orthorhombic ErPd₂Si (Pnma), neutral V_Si defect, silicon-rich environment
functional: r2SCAN meta-GGA
unrelaxed formation energy: 2.57 eV
change of net moment without 4f moments: 0.0 μB

Ge0.867Pt0.133Te (R3m), random alloy
functional: r2SCAN+rVV10
mean nearest neighbour distances (Ge–Te): 2.97 Å
mean nearest neighbour distances (Pt–Te): 2.82 Å

GeBi2SeTe3 (R3m)
functional: GFN1-xTB (tight binding)
volume: 27 Å³/atom

hexagonal AlTe (aluminum monotelluride) (P6₃/mmc), T/K = 600
functional: r2SCAN+rVV10
frequency below which heat is carried (50%): 53 cm-1
frequency below which heat is carried (90%): 86 cm-1

hexagonal Ta₄InSiC₂ (P6̄m2)
functional: r2SCAN meta-GGA
mean Bader charge (Ta): 1.37 e
mean Bader charge (In): -0.50 e
mean Bader charge (Si): -0.96 e
mean Bader charge (C): -2.00 e

Mn4Ni15Sb (P4/mmm)
functional: r2SCAN meta-GGA
formation energy: -0.2 eV/atom

rhombohedral GdSiTe₃ (R3̄)
functional: r2SCAN+rVV10
mean electron effective mass: 0.70 m_e

monoclinic CaIn₄ (C2/m)
functional: r2SCAN+rVV10
shear modulus: 20 GPa
Young's modulus: 53 GPa

monoclinic LaYNi (P2₁/m)
functional: r2SCAN meta-GGA
field gradient Vzz (Ni): 4.76 ×10²¹ V/m²
field gradient's asymmetry (Ni): 0.19
quadrupole coupling size (Ni): 18.6 MHz
highest NQR line (Ni): 9.38 MHz

amorphous 53.6Ta₂O₅–20Nb₂O₅–18.2ZrO₂–8.2Ga₂O₃ (mol%)
functional: r2SCAN+rVV10
remark: a learned potential made the glass
density: 6.374 g/cm³
Young's modulus: 87.520 GPa
mean coordination of the cations: 5.590
mean bond length: 1.977 Å
formation energy: -2.963 eV/atom

Mg3ZnO4 (Pm-3m)
functional: AFQMC on cohesion (with the RPA's size correction)
cohesive energy by AFQMC: 4.81 eV per atom
share of the cohesive energy that comes from correlation: 33 %

triclinic C₁₀H₂₀O₂Si (P1̄)
functional: r2SCAN+rVV10
mean Bader charge (H): 0.06 e
mean Bader charge (Si): 3.12 e
mean Bader charge (C): -0.14 e
mean Bader charge (O): -1.48 e

Na4SeS (I41/amd)
functional: r2SCAN+SOC
valence split off energy: 0.22 eV
valence spin splitting: 0.00 meV
valence spin splitting coefficient α: 0.00 eV Å
conduction spin splitting: 0.00 meV
conduction spin splitting coefficient α: 0.00 eV Å

B1 strontium oxide, V_O defect
functional: HSE06 hybrid DFT
remark: further charges may be stable
transition level above valence band (+2/+1): 2.17 eV
transition level below conduction band (+2/+1): 2.62 eV
transition level above valence band (+1/0): 3.82 eV
transition level below conduction band (+1/0): 0.98 eV

AgGaO2 (Pna21)
functional: r2SCAN meta-GGA
remark: signs depend on the cell's orientation
piezoelectric stress coefficient (e15): -0.13 C/m²
piezoelectric stress coefficient (e24): -0.41 C/m²
piezoelectric stress coefficient (e31): -0.23 C/m²
piezoelectric stress coefficient (e32): -0.44 C/m²
piezoelectric stress coefficient (e33): 0.55 C/m²

wurtzite-stannite MnCu₂SiS₄
functional: r2SCAN meta-GGA
lowest optical phonon at the zone centre (negative if imaginary): 61.03 cm⁻¹

C10H26Co3N4O20P4 (P-1)
functional: r2SCAN+U+rVV10
Curie temperature: 1.4 K
mean field temperature: 6.7 K
Curie Weiss temperature: -3.2 K
magnon bandwidth: 1.5 meV

orthorhombic CuInZrSeS₂ (Cmcm)
functional: r2SCAN meta-GGA
hydrostatic bulk modulus: 34.8 GPa

orthorhombic Ba₃In₂MoO₉ (Immm)
functional: r2SCAN meta-GGA
vibrational free energy (50 K): 52 meV/atom
vibrational free energy (100 K): 50 meV/atom
vibrational free energy (200 K): 36 meV/atom
vibrational free energy (298 K): 13 meV/atom
vibrational free energy (600 K): -95 meV/atom
vibrational free energy (1000 K): -294 meV/atom

Pd2Hg5 (P4/mbm)
functional: r2SCAN meta-GGA
states at Fermi level with spin-orbit coupling: 0.43 per eV per atom

tetragonal MgZnSiAl₂ (I4mm), cell parameters taken from MgZnGaAl₂
functional: r2SCAN meta-GGA
theoretical band gap: 0.0 eV

Sc2SiO5 (I41/amd)
functional: r2SCAN meta-GGA
mean phonon frequency (Sc): 277 cm-1
mean phonon frequency (Si): 582 cm-1
mean phonon frequency (O): 466 cm-1

triclinic SnSi₃Sb₄S₄ (P1)
functional: HSE06+D3(BJ)
theoretical smallest direct gap: 1.425 eV

monoclinic GaRuO₄ (P2₁/c)
functional: r2SCAN shifted to the HSE06 gap
refractive index at long wavelengths: 2.90
electronic permittivity: 8.43
refractive index at 589 nm: 3.95
birefringence at long wavelengths: 0.237
birefringence at 589 nm: 0.996
onset of direct absorption at 1 per μm: 1.85 eV

Co2MnS4 (Fd-3m)
functional: r2SCAN and HSE06
highest polar longitudinal frequency: 382 cm-1

alpha-tantalum hemicarbide (P3̄m1)
functional: PBEsol+SOC
plasma energy (a): 2.4 eV
plasma energy (c): 2.8 eV

clinopyroxene CaFeSi₂O₆
functional: DFT (PBE)
spin moment of Fe: 3.41 μB

rhombohedral ZnNiO₂ (R3̄m)
functional: HSE06 hybrid DFT
volume: 9 Å³/atom

Li3Sc3HfS8 (R-3m)
functional: r2SCAN meta-GGA
electron density of states mass: 0.76 m_e
effective density of conduction states at 300 K: 1.7e+19 per cm³
distance to the next conduction band: 0.06 eV
hole mass: 0.77 m_e
hole density of states mass: 2.1 m_e
effective density of valence states at 300 K: 7.5e+19 per cm³

tetragonal Li₂CN₂ (lithium cyanamide) (I4/mmm)
functional: r2SCAN+rVV10
shear modulus: 14 GPa
Young's modulus: 39 GPa

trigonal Rb₂SnCl₆ (rubidium hexachlorostannate) (P3̄m1)
functional: SOGGA
formation energy: -1.5 eV/atom
experimental value: Rb2SnCl6 (Fm-3m): formation enthalpy = -1529 kJ/mol (powder, 298 K, solution calorimetry)

Sn2GeSi5 (Cmm2)
functional: HSE06 hybrid DFT
lowest optical phonon at the zone centre (negative if imaginary): 73.68 cm⁻¹